K3Cr2P3S12 (P21/c) was studied in PBEsol, where its Cr spin magnetic moment ms equals 2.55 μ_B.
Within BEEF-vdW, NaCrSi2O6 (C2/c) is found to have a Cr spin magnetic moment ms of 2.41 μ_B. In the lab, it shows an ordered moment of 2.3 μB (for Cr).